Sn2PtS2Se4 in Cm, monoclinic | r2SCAN+D3(BJ) | lattice constant a 13.53 Å | lattice constant b 3.732 Å | lattice constant c 8.770 Å | density 6.293 g/cm³ | mean distance to the nearest neighbour 2.538 Å | β of the conventional cell 104.4 °
CaLaSe2 in P4/mmm | r2SCAN meta-GGA | lattice constant a 4.265 Å | lattice constant c 6.043 Å | density 5.090 g/cm³ | mean distance to the nearest neighbour 3.016 Å | shortest distance from Ca to its first shell of neighbours 3.016 Å | longest distance from Ca to its first shell of neighbours 3.021 Å
cesium indium hydride (Cs2InH5) in P4/mmm, tetragonal | HSE06 hybrid DFT | lattice constant a 6.568 Å | lattice constant c 4.131 Å | density 3.593 g/cm³ | mean distance to the nearest neighbour 2.242 Å | shortest distance from In to its first shell of neighbours 1.920 Å | longest distance from In to its first shell of neighbours 2.066 Å
argentic fluoride (AgF2) in Cmce, orthorhombic, under biaxial strain of +0.5% in the (010) plane | r2SCAN+D3(BJ) | lattice constant a 5.711 Å | lattice constant b 5.596 Å | lattice constant c 5.219 Å | density 5.808 g/cm³ | mean distance to the nearest neighbour 2.084 Å | shortest distance from Ag to its first shell of neighbours 2.084 Å [experimental value: unstrained AgF2 (orthorhombic, Pbca): density 5.942 g/cm³]
lithium yttrium chloride (LiYCl4) in C2/m, monoclinic, uniaxially strained by +1% along [010] | HSE06+D3 | lattice constant a 13.67 Å | lattice constant b 3.951 Å | lattice constant c 6.580 Å | density 2.537 g/cm³ | mean distance to the nearest neighbour 2.612 Å | shortest distance from Li to its first shell of neighbours 2.612 Å
sulfurous anhydride (SO2) in Aea2, orthorhombic, uniaxially strained by +0.8% along [100] | HSE06+D3 | lattice constant a 6.148 Å | lattice constant b 5.939 Å | density 1.860 g/cm³ | mean distance to the nearest neighbour 1.423 Å | shortest distance from O to its first shell of neighbours 1.423 Å | longest distance from O to its first shell of neighbours 1.423 Å [experimental value: SO2 (Aea2): a = 6.07, b = 5.94, c = 6.14 Å (143 K, diffraction, on the paper's own axes); unstrained SO2 (phase not stated): density 1.928 g/cm³ (82 K)]
intermetallic TiIrPtNi in Pmmm, orthorhombic | r2SCAN meta-GGA | lattice constant a 3.657 Å | lattice constant b 3.812 Å | density 15.05 g/cm³ | mean distance to the nearest neighbour 2.641 Å
B2 RhAl in Pm-3m | HSE06+D3 | lattice constant a 2.929 Å [experimental value: a = 2.98 Å (CsCl type)]
WVS3Se in P3m1, trigonal, under biaxial strain of +1.5% in the (0001) plane | r2SCAN+D3(BJ) | lattice constant a 3.253 Å | lattice constant c 12.26 Å | density 6.060 g/cm³ | mean distance to the nearest neighbour 2.413 Å | shortest distance from V to its first shell of neighbours 2.375 Å | longest distance from V to its first shell of neighbours 2.378 Å
Ta2Pt3S2Se8 in P-1, Bi substituting for Ta, 1 in 4 | r2SCAN+D3(BJ) | lattice constant a 3.702 Å | lattice constant b 8.254 Å | lattice constant c 11.59 Å | mean distance from the doped site to its 6 nearest neighbours 2.824 Å | change in volume per atom 5.188 %
rhombohedral dibismuth tritelluride in R-3m, rhombohedral | rVV10 | lattice constant a 4.497 Å | lattice constant c 31.372 Å [experimental value: a = 4.38, c = 30.436 Å (rhombohedral tetradymite, 300 K, hexagonal setting, powder XRD)]
rubidium sodium tantalum selenide (RbNa2TaSe4) in I-42m, tetragonal, external pressure of 8 GPa | r2SCAN meta-GGA | lattice constant a 7.169 Å | lattice constant c 7.773 Å | density 5.223 g/cm³ | mean distance to the nearest neighbour 2.564 Å | shortest distance from Na to its first shell of neighbours 2.678 Å | longest distance from Na to its first shell of neighbours 2.678 Å
intermetallic Ni9InSn2 in P4/mmm, tetragonal | r2SCAN meta-GGA | lattice constant a 3.693 Å | lattice constant c 11.07 Å
praseodymium hexaboride (PrB6) in Pm-3m, cubic | HSEsol | lattice constant a 4.114 Å [experimental value: a = 4.135 Å (CaB6 type, single crystal, X-ray diffraction)]
intermetallic CaAg2In in Fm-3m, cubic, external pressure of 1.5 GPa | r2SCAN meta-GGA | lattice constant a 6.950 Å | density 7.333 g/cm³ | mean distance to the nearest neighbour 3.009 Å | shortest distance from Ag to its first shell of neighbours 3.009 Å | longest distance from Ag to its first shell of neighbours 3.009 Å | change in volume -2.251 %
lanthanum oxytelluride (La2O2Te) in I4/mmm, tetragonal | optB86b-vdW | lattice constant a 4.113 Å | lattice constant c 12.996 Å [experimental value: a = 4.123, c = 13.096 Å (diffraction)]
HfPt6Cu in P4/mmm, Mn substituting for Cu, 1 in 4 | r2SCAN meta-GGA | lattice constant a 3.952 Å | lattice constant c 7.849 Å | mean distance from the doped site to its 12 nearest neighbours 2.778 Å | change in volume per atom 0.470 %
Ca2YCu9 in C2/m | r2SCAN meta-GGA | lattice constant a 8.823 Å | lattice constant b 5.094 Å | lattice constant c 8.873 Å
niobium tungsten molybdenum sulfide (NbW2MoS8) in Pmm2, orthorhombic | r2SCAN+D3(BJ) | lattice constant a 3.214 Å | lattice constant b 12.20 Å | lattice constant c 5.567 Å | density 6.187 g/cm³ | mean distance to the nearest neighbour 2.412 Å | shortest distance from S to its first shell of neighbours 2.404 Å
gallium aluminum nitride (Ga2AlN3) in P3m1, trigonal, external pressure of 10 GPa | r2SCAN meta-GGA | lattice constant a 3.106 Å | lattice constant c 7.612 Å | density 5.442 g/cm³ | mean distance to the nearest neighbour 1.888 Å | shortest distance from N to its first shell of neighbours 1.856 Å | longest distance from N to its first shell of neighbours 1.934 Å
cesium calcium tribromide (CsCaBr3) in Cmcm, orthorhombic, Rb_Cs, sublattice concentration 1/6 | r2SCAN meta-GGA | lattice constant a 4.337 Å | lattice constant b 14.83 Å | lattice constant c 11.15 Å | mean distance from the doped site to its 8 nearest neighbours 3.618 Å | change in volume per atom -0.938 %
hafnium zirconium niobium sulfide (Hf2ZrNbS8) in P3m1, trigonal, As_S (site 1 of 8), sublattice concentration 1/24 | r2SCAN+D3(BJ) | lattice constant a 3.584 Å | lattice constant c 23.26 Å | mean distance from the doped site to its 3 nearest neighbours 2.665 Å | change in volume per atom -0.554 %
zinc cobaltite (ZnCo2O4) in Fd-3m, cubic | revPBE | lattice constant a 8.209 Å [experimental value: a = 8.11 Å (spinel structure)]
intermetallic Pd6CoAl2 in Fmmm, orthorhombic, under biaxial strain of +2% in the (001) plane | GGA-PBEsol | lattice constant a 4.066 Å | lattice constant b 10.62 Å | lattice constant c 11.71 Å | density 9.873 g/cm³ | mean distance to the nearest neighbour 2.532 Å | shortest distance from Al to its first shell of neighbours 2.501 Å